formula; space group; experiment; functional; remark; result
Pb2HgO2IBr; Cm; -; r²SCAN+rVV10; -; "distance to the convex hull 4 meV per atom; cohesive energy (E_coh) 3.20 eV atom⁻¹; density ρ 8.30 g/cc; energy of formation including the spin-orbit interaction -0.895 eV atom⁻¹"
Ca2LaTaN4 (calcium lanthanum tantalum nitride); Pmn2_1; -; r2SCAN; -; "distance to the convex hull 0.0 meV per atom; cohesive energy (E_coh) 5.90 eV atom⁻¹; density ρ 5.38 g/cc; energy of formation including the spin-orbit interaction -1.493 eV atom⁻¹"
C8H8N2; P2_12_12_1; -; r²SCAN+rVV10; -; "distance to the convex hull 180 meV per atom; cohesive energy (E_coh) 5.02 eV atom⁻¹; density ρ 1.37 g/cc"
CrV2O7 (chromium vanadium oxide); Pa-3; -; r²SCAN+U; -; "distance to the convex hull 62 meV per atom; density ρ 2.97 g/cc"
Tl3Zn2VF9 (thallium zinc vanadium fluoride); P-3m1; -; r²SCAN+U; -; "distance to the convex hull 1 meV per atom; density ρ 7.51 g/cc; energy of formation including the spin-orbit interaction -2.403 eV atom⁻¹"
C26H20N4O18Tb2; P-1; -; r²SCAN+rVV10; 4f levels left out; "distance to the convex hull 280 meV per atom; density ρ 2.38 g/cc"
RbSrTaS4 (rubidium strontium tantalum sulfide); P2_1/m; -; r²SCAN+rVV10; -; "distance to the convex hull 0.0 meV per atom; cohesive energy (E_coh) 5.02 eV atom⁻¹; density ρ 3.90 g/cc; energy of formation including the spin-orbit interaction -1.675 eV atom⁻¹"
C18H20N8NiO2; P-1; -; r²SCAN+rVV10; -; "distance to the convex hull 203 meV per atom; cohesive energy (E_coh) 4.89 eV atom⁻¹; density ρ 1.64 g/cc"
KF2; C2; -; r2SCAN; -; "distance to the convex hull 35 meV per atom; cohesive energy (E_coh) 2.88 eV atom⁻¹; density ρ 2.33 g/cc"
CaSe2; C2/c; -; r²SCAN+rVV10; -; "distance to the convex hull 97 meV per atom; cohesive energy (E_coh) 4.00 eV atom⁻¹; density ρ 4.31 g/cc"
Nb-Rh-Bi compound Nb4Rh5Bi5; I-4; -; r2SCAN; -; "distance to the convex hull 0.0 meV per atom; cohesive energy (E_coh) 4.92 eV atom⁻¹; density ρ 10.47 g/cc; energy of formation including the spin-orbit interaction -0.274 eV atom⁻¹"
KSr2NpO5; Immm; -; r2SCAN; -; "distance to the convex hull 50 meV per atom; cohesive energy (E_coh) 5.54 eV atom⁻¹; density ρ 5.53 g/cc; energy of formation including the spin-orbit interaction -2.991 eV atom⁻¹"
LaBi5O9; Cm; -; r²SCAN+rVV10; -; "distance to the convex hull 76 meV per atom; cohesive energy (E_coh) 4.53 eV atom⁻¹; density ρ 8.96 g/cc; energy of formation including the spin-orbit interaction -1.547 eV atom⁻¹"
RaAgF4 (radium silver fluoride); I4/mcm; -; r2SCAN; -; "distance to the convex hull 8 meV per atom; cohesive energy (E_coh) 4.01 eV atom⁻¹; density ρ 6.00 g/cc; energy of formation including the spin-orbit interaction -2.706 eV atom⁻¹"
BaIn(BO3)F2; P6_3/m; -; r2SCAN; -; "distance to the convex hull 66 meV per atom; cohesive energy (E_coh) 5.55 eV atom⁻¹; density ρ 5.44 g/cc"
norsethite BaMg(CO3)2; R-3c; BaMg(CO3)2 (norsethite): density = 3.84 g/cm³; r2SCAN; -; "distance to the convex hull 1 meV per atom; cohesive energy (E_coh) 5.93 eV atom⁻¹; density ρ 3.83 g/cc"
Ag2PbThBr8 (silver lead thorium bromide); P-1; -; r²SCAN+rVV10; -; "distance to the convex hull 60 meV per atom; cohesive energy (E_coh) 3.48 eV atom⁻¹; density ρ 5.54 g/cc; energy of formation including the spin-orbit interaction -1.147 eV atom⁻¹"
Na2MnIr2S6 (sodium manganese iridium sulfide); C2/m; -; r2SCAN; -; "distance to the convex hull 33 meV per atom; cohesive energy (E_coh) 4.24 eV atom⁻¹; density ρ 5.31 g/cc; energy of formation including the spin-orbit interaction -0.845 eV atom⁻¹"
Ruddlesden-Popper Ba2ZrO4; -; -; r2SCAN; -; "distance to the convex hull 0.0 meV per atom; cohesive energy (E_coh) 6.40 eV atom⁻¹; density ρ 6.02 g/cc"
cubic KTaO3; -; density = 6.97 g/cm³ (perovskite), formation enthalpy = -1408 kJ/mol (perovskite, powder, calorimetry); r2SCAN; -; "distance to the convex hull 0.0 meV per atom; cohesive energy (E_coh) 6.39 eV atom⁻¹; density ρ 7.01 g/cc; energy of formation including the spin-orbit interaction -2.924 eV atom⁻¹"
PbYAgS3 (lead yttrium silver sulfide); C2/m; -; r2SCAN; -; "distance to the convex hull 23 meV per atom; cohesive energy (E_coh) 4.35 eV atom⁻¹; density ρ 5.97 g/cc; energy of formation including the spin-orbit interaction -1.198 eV atom⁻¹"
TlCu2MnCl8 (thallium copper manganese chloride); P-1; -; r²SCAN+U+rVV10; -; "distance to the convex hull 79 meV per atom; density ρ 3.87 g/cc; energy of formation including the spin-orbit interaction -0.925 eV atom⁻¹"
CsAgBe2Cl6 (cesium silver beryllium chloride); C2/c; -; r²SCAN+rVV10; -; "distance to the convex hull 87 meV per atom; cohesive energy (E_coh) 3.55 eV atom⁻¹; density ρ 2.86 g/cc"
CsNpCuPo3; Cmcm; -; r²SCAN+rVV10; Two compounds that might be among its lowest competing phases, Np5Po3 (structure by analogy, space group P6_3/mcm, with 16 atoms in its primitive cell) and Np2Po3 (structure by analogy, space group I-42d, with 40 atoms in its primitive cell), went uncalculated, so the energy above the hull may be too low; distance to the convex hull 48 meV per atom